First-principles data

r2SCAN and r2SCAN+rVV10 run on CdSnAsP [I2_12_12_1, no. 24] finished: electronic contribution to the dielectric constant = 12.3, ionic dielectric constant = 2.71, RI = 3.51, optical anisotropy Δn = 0.086, R (below Eg) = 0.310, electronic polarizability = 20.0 Å³ per formula unit
r2SCAN and r2SCAN+rVV10 run on Sr4Te3Se [P2/c, no. 13] finished: electronic contribution to the dielectric constant = 5.23, ionic dielectric constant = 5.26, RI = 2.29, optical anisotropy Δn = 0.002, R (below Eg) = 0.153, electronic polarizability = 39.5 Å³ per formula unit
r2SCAN+U and HSE06 run on YCrO3 [Pnma] finished: electronic contribution to the dielectric constant = 4.60, ionic dielectric constant = 11.3, RI = 2.14, optical anisotropy Δn = 0.034, R (below Eg) = 0.132, electronic polarizability = 7.13 Å³ per formula unit
HSE06 run on β-TeO2 [Pbca] finished: electronic contribution to the dielectric constant = 4.30, RI = 2.07, optical anisotropy Δn = 0.375, R (below Eg) = 0.122, electronic polarizability = 5.73 Å³ per formula unit [observed: refractive index = 2.18 (tellurite, orthorhombic, at 671 nm), size of the birefringence = 0.35 (tellurite, single crystal, at 671 nm); TeO2 (alpha, tetragonal paratellurite, P41212): electronic permittivity = 5.38 (single crystal, along c, 300 K, FT-IR reflectance)]
r2SCAN run on LaAuOTe [Cmme, no. 67] finished: electronic contribution to the dielectric constant = 8.49, ionic dielectric constant = 9.91, RI = 2.91, optical anisotropy Δn = 0.254, R (below Eg) = 0.239, electronic polarizability = 15.8 Å³ per formula unit
HSE06 run on rubidium tellurite [C2/m, no. 12] finished: electronic contribution to the dielectric constant = 2.59, RI = 1.61, optical anisotropy Δn = 0.038, R (below Eg) = 0.055, electronic polarizability = 11.6 Å³ per formula unit
HSE06, on the structure from r2SCAN run on La3FeO6 [Cmc2_1, no. 36] finished: electronic contribution to the dielectric constant = 4.00
HSE06 run on InGaS3 [P6_1, no. 169] finished: electronic contribution to the dielectric constant = 5.22, RI = 2.29, optical anisotropy Δn = 0.041, R (below Eg) = 0.153, electronic polarizability = 16.7 Å³ per formula unit
HSE06 run on BaGd2S4 [Pnma, no. 62] finished: electronic contribution to the dielectric constant = 5.41, RI = 2.33, optical anisotropy Δn = 0.065, R (below Eg) = 0.159, electronic polarizability = 25.9 Å³ per formula unit
r2SCAN run on Al6Ge5 [R-3c, no. 167] finished: electronic contribution to the dielectric constant = 27.4, ionic dielectric constant = 9.79, RI = 5.23, optical anisotropy Δn = 0.359, R (below Eg) = 0.461, electronic polarizability = 47.4 Å³ per formula unit
r2SCANh run on BiGa2S4 [P4/nnc, no. 126] finished: electronic contribution to the dielectric constant = 6.13, wavenumber of the lowest optical phonon at the Γ point = 35 1/cm, ω_max(Γ) with LO–TO splitting = 406 1/cm
HSE06 run on yttrium fluoroselenide [P2_1/m, no. 11] finished: electronic contribution to the dielectric constant = 4.65, RI = 2.16, optical anisotropy Δn = 0.102, R (below Eg) = 0.134, electronic polarizability = 8.42 Å³ per formula unit
r2SCAN+U and PBEsol+U run on La5Mo4O16 [P1] finished: electronic contribution to the dielectric constant = 5.96, ionic dielectric constant = 21.3, RI = 2.44, optical anisotropy Δn = 0.150, R (below Eg) = 0.175, electronic polarizability = 49.6 Å³ per formula unit
HSE06 run on olivine-type LiScGeO4 finished: electronic contribution to the dielectric constant = 3.29, RI = 1.81, optical anisotropy Δn = 0.029, R (below Eg) = 0.084, electronic polarizability = 8.18 Å³ per formula unit
r2SCAN run on Li4(BH4)(NH2)3 [I2_13, no. 199] finished: electronic contribution to the dielectric constant = 2.54, ionic dielectric constant = 3.15, RI = 1.59, optical anisotropy Δn = 0.000, R (below Eg) = 0.052, electronic polarizability = 11.6 Å³ per formula unit
r2SCAN and r2SCAN+rVV10 run on InSiSe3 [C2/m] finished: electronic contribution to the dielectric constant = 7.73, ionic dielectric constant = 6.76, RI = 2.78, optical anisotropy Δn = 0.293, R (below Eg) = 0.222, electronic polarizability = 20.9 Å³ per formula unit
r2SCAN and r2SCAN+rVV10 run on CsYHgSe3 [Cmcm] finished: electronic contribution to the dielectric constant = 5.62, ionic dielectric constant = 6.94, RI = 2.37, optical anisotropy Δn = 0.434, R (below Eg) = 0.165, electronic polarizability = 26.8 Å³ per formula unit
r2SCANh run on Lu2WO6 [P2/c] finished: electronic contribution to the dielectric constant = 4.41, wavenumber of the lowest optical phonon at the Γ point = 68 1/cm, ω_max(Γ) with LO–TO splitting = 881 1/cm
HSE06 run on MoS2 [P-6m2] finished: electronic contribution to the dielectric constant = 10.8, RI = 3.29, optical anisotropy Δn = 1.533, R (below Eg) = 0.285, electronic polarizability = 10.2 Å³ per formula unit [observed: MoS2 (2H, P63/mmc): electronic permittivity = 15.2 (in the basal plane, 298 K, Lorentz oscillator reflectance fit); MoS2 (hexagonal, P63/mmc): refractive index = 4.7 (at 589 nm, single value for anisotropic crystal); MoS2 (layered, uniaxial, P63/mmc): size of the birefringence = 1.34 (at 1550 nm, optically negative, spectroscopic ellipsometry)]
r2SCAN run on BaZn(SO4)2 [P-3] finished: electronic contribution to the dielectric constant = 2.72, ionic dielectric constant = 5.68, RI = 1.65, optical anisotropy Δn = 0.008, R (below Eg) = 0.060, electronic polarizability = 13.9 Å³ per formula unit
r2SCANh run on TaON [Pca21] finished: electronic contribution to the dielectric constant = 7.53, wavenumber of the lowest optical phonon at the Γ point = 127 1/cm, ω_max(Γ) with LO–TO splitting = 898 1/cm
r2SCAN+rVV10 and PBEsol+U run on AgCrP2S6 [P2/c] finished: electronic contribution to the dielectric constant = 8.59, ionic dielectric constant = 3.14, RI = 2.93, optical anisotropy Δn = 0.961, R (below Eg) = 0.241, electronic polarizability = 34.7 Å³ per formula unit
HSE06 run on MgZnCoF6 [P-31c, no. 163] finished: electronic contribution to the dielectric constant = 2.22, RI = 1.49, optical anisotropy Δn = 0.045, R (below Eg) = 0.039, electronic polarizability = 6.90 Å³ per formula unit
r2SCAN+U and HSE06 run on YMnAlO5 [Pbam] finished: electronic contribution to the dielectric constant = 4.44, ionic dielectric constant = 7.73, RI = 2.11, optical anisotropy Δn = 0.212, R (below Eg) = 0.127, electronic polarizability = 10.7 Å³ per formula unit